Simulation summary

Within PBEsol, quasi-harmonic to first order, at constant pressure, ThIr (Pnma) is found to have an isobaric heat capacity Cp at room temperature (PBEsol) of 50.2 J/(mol K).

C15 LaPt2 (Fd-3m) was studied in DFT-PBEsol, where its min. optical phonon freq. at Γ (imag. as negative) equals 59.02 cm-1, its αV/3 (300 K) equals 10.29 10⁻⁶/K, its Gruneisen gamma at room temperature equals 2.418, its constant-pressure heat capacity at room temperature equals 75.54 J/(mol K) and its absolute entropy at 298.15 K equals 131.97 J/(mol K).

Within DFT-PBEsol, gamma-VH2 (Fm-3m) is found to have a min. optical phonon freq. at Γ (imag. as negative) of 1210 cm-1, an αV/3 (300 K) of 4.886 10⁻⁶/K, a Gruneisen gamma at room temperature of 1.124, a constant-pressure heat capacity at room temperature of 27.174 J/(mol K) and an absolute entropy at 298.15 K of 26.856 J/(mol K).

Al2Cu (Immm) was studied in DFT-PBEsol, where its min. optical phonon freq. at Γ (imag. as negative) equals 142.0 cm-1, its αV/3 (300 K) equals 18.91 10⁻⁶/K, its Gruneisen gamma at room temperature equals 2.264, its constant-pressure heat capacity at room temperature equals 72.18 J/(mol K) and its absolute entropy at 298.15 K equals 92.91 J/(mol K). As measured, Al2Cu (I4/mcm) has a linear thermal expansion coefficient of 16.1 10⁻⁶/K and a heat capacity of 73.56 J/(mol K) (290 to 373 K, mean over 17-100 C).

full-Heusler LiIrGa2 (P = 9 GPa) was studied in DFT-PBEsol, where its min. optical phonon freq. at Γ (imag. as negative) equals 175.6 cm-1, its αV/3 (300 K) equals 9.149 10⁻⁶/K, its Gruneisen gamma at room temperature equals 1.725, its constant-pressure heat capacity at room temperature equals 91.64 J/(mol K) and its absolute entropy at 298.15 K equals 122.80 J/(mol K).

Within DFT-PBEsol, zinc blende ZnS (F-43m) is found to have an αV/3 (300 K) of 6.378 10⁻⁶/K, a Gruneisen gamma at room temperature of 0.777, a constant-pressure heat capacity at room temperature of 45.18 J/(mol K) and an absolute entropy at 298.15 K of 58.78 J/(mol K). In the lab, it shows a linear thermal expansion coefficient of 6.6 10⁻⁶/K (zinc blende, 298 K), a Grüneisen parameter of -0.14 (zincblende, low-temperature limit, from thermal expansion), a heat capacity of 11 cal/(mol K) (sphalerite, 298 K) and a standard entropy of 57.7 J/(mol K) (sphalerite, 298.15 K).

Within self-consistent phonons (a learned potential corrected by r²SCAN, on DFT's structure as the potential relaxed it when warm), ordered GaSb0.25As0.5P0.25 (I-42m) (temperature: 300) is found to have a SCPH phonon free energy at room temperature using a machine-learned potential corrected to r2SCAN of -16.0 meV/atom, a S_vib (300 K, SCPH, r2SCAN-corrected MLIP) of 64.2 J/(mol K) and an onset temperature of phonon stability (SCPH, ML potential corrected to r²SCAN) of 0.0 K.

Within PET-OMat, harmonic, on a structure that the potential relaxed and DFT didn't, Na2Mn3F12 (R-3) is found to have an ω_upper/ω_lower of the lowest phonon gap (MLIP, 1 if none) of 1.27, a zero-point energy from a machine-learned potential of 51.8 meV/atom and a harmonic lattice entropy at 298 K from ML force field phonons of 413 J/(mol K).

Within PBEsol, harmonic, LiTi2Al5 (P4/mmm) is found to have a top-to-bottom frequency ratio of the lowest-lying gap in the PBEsol phonon spectrum (1 when there is no gap) of 1.15, an E_ZPE from PBEsol phonons of 51.5 meV/atom and a vibrational entropy at 298 K (PBEsol) of 168.0 J/(mol K).

Os (P63/mmc) (at 3 GPa) was studied in PET-OMAD-S (machine-learned potential), where its absolute entropy at 298.15 K equals 30.90 J/(mol K). In experiments on Os (hcp, P63/mmc) at ambient pressure, the standard entropy is 32.635 J/(mol K) (298.15 K).

NbRuSi (F-43m) was studied in DFT-PBEsol, where its min. optical phonon freq. at Γ (imag. as negative) equals 203.2 cm-1, its αV/3 (300 K) equals 6.521 10⁻⁶/K, its Gruneisen gamma at room temperature equals 1.655, its constant-pressure heat capacity at room temperature equals 71.73 J/(mol K) and its absolute entropy at 298.15 K equals 88.65 J/(mol K).

Within DFT (LDA), rock salt rubidium iodide (RbI) is found to have an αV/3 (300 K) of 30.95 10⁻⁶/K, a Gruneisen gamma at room temperature of 1.491, a constant-pressure heat capacity at room temperature of 51.50 J/(mol K) and an absolute entropy at 298.15 K of 112.96 J/(mol K). Measurements on it find a linear thermal expansion coefficient of 42 10⁻⁶/K (NaCl type), a Grüneisen parameter of 1.5 (expansion), a heat capacity of 52.5 J/(mol K) (B1, 298.15 K) and a standard entropy of 118 J/(mol K) (cubic, 298 K).

LaNiO3 (Pm-3m) (double counting: following, kelvin: 300) was studied in PBEsol+DMFT at 300 K, paramagnetic, where its charge gap of the paramagnetic DMFT solution equals 0.0 eV, its ratio of the DMFT effective mass to the band mass equals 2.8, its Sommerfeld constant per formula unit calculated within DMFT equals 8.1 mJ/(mol K²), its maximum persistent local moment μ_loc (one Cartesian component, paramagnetic DMFT) equals 0.3 μB and its largest instantaneous local magnetic moment along one axis from DMFT equals 1.32 μB. In experiments on LaNiO3 (R-3c), the Sommerfeld coefficient is 11.7 mJ/(mol K²) (on a single crystal). In experiments on LaNiO3 (phase not stated), the band gap is 0 eV (metallic, no gap).

Within PBEsol, quasi-harmonic to first order, at constant pressure, with the electrons' part, if any, NaLuPd6O8 (Pm-3) is found to have an isobaric heat capacity Cp at room temperature (PBEsol) of 325 J/(mol K).

Within DFT (LDA), β-cobalt aluminide (CoAl) is found to have an αV/3 (300 K) of 8.700 10⁻⁶/K, a Gruneisen gamma at room temperature of 1.674, a constant-pressure heat capacity at room temperature of 43.52 J/(mol K) and an absolute entropy at 298.15 K of 41.10 J/(mol K). Experiment gives it a standard entropy of 54.4 J/(mol K) (cubic, 298 K).

ordered Mg0.5Cd0.5Se (R-3m) was studied in DFT-PBEsol, where its absolute entropy at 298.15 K equals 78.74 J/(mol K).

ZrTaCN (P4/mmm) was studied in DFT-PBEsol, where its absolute entropy at 298.15 K equals 78.84 J/(mol K).

rock salt yttrium arsenide (YAs) was studied in PET-OMAD-S (machine-learned potential), where its αV/3 (300 K) equals 8.859 10⁻⁶/K, its Gruneisen gamma at room temperature equals 1.362, its constant-pressure heat capacity at room temperature equals 48.10 J/(mol K) and its absolute entropy at 298.15 K equals 68.22 J/(mol K).

NaNi2S2 (P-3m1) (double counting: fixed, kelvin: 600) was studied in PBEsol+DMFT at 600 K with a fixed double counting, where its spectral weight on magnetic ions normalised to the total at the poorer edge of the DMFT energy gap, assigned 0 if there is no gap or a broad band sets it equals 0.0 % and its electronic heat capacity coefficient by DMFT equals 17.5 mJ/(mol K²).

Within self-consistent phonons (a learned potential corrected by r²SCAN, on DFT's structure as the potential relaxed it when warm), Ba2CaWO6 (barium calcium tungstate) (Fm-3m) (temperature: 300) is found to have a S_vib (300 K, SCPH, r2SCAN-corrected MLIP) of 255 J/(mol K) and an onset temperature of phonon stability (SCPH, ML potential corrected to r²SCAN) of 300 K.

AgCdBr3 (R3c) (element: Ag) was studied in r²SCAN, harmonic, at constant volume, where its CV(298 K) from r2SCAN harmonic phonons equals 122.5 J/(mol K).

Within a learned potential, harmonic, on a structure that the potential relaxed and DFT didn't, Mg5CdS6 (P31m) is found to have an ω_upper/ω_lower of the lowest phonon gap (MLIP, 1 if none) of 1.07, a zero-point energy from a machine-learned potential of 44.8 meV/atom and a harmonic lattice entropy at 298 K from ML force field phonons of 319 J/(mol K).

Within PET-OMAD-S (machine-learned potential), Cu3Ir (Pm-3m) is found to have an αV/3 (300 K) of 12.64 10⁻⁶/K, a Gruneisen gamma at room temperature of 2.281, a constant-pressure heat capacity at room temperature of 96.84 J/(mol K) and an absolute entropy at 298.15 K of 135.24 J/(mol K).

Within PET-OMat, quasi-harmonic to first order, at constant pressure (on a structure that the potential relaxed and DFT didn't), YbAuCd (P-62m) is found to have a molar heat capacity Cp at room temperature using a machine-learning force field of 75.0 J/(mol K).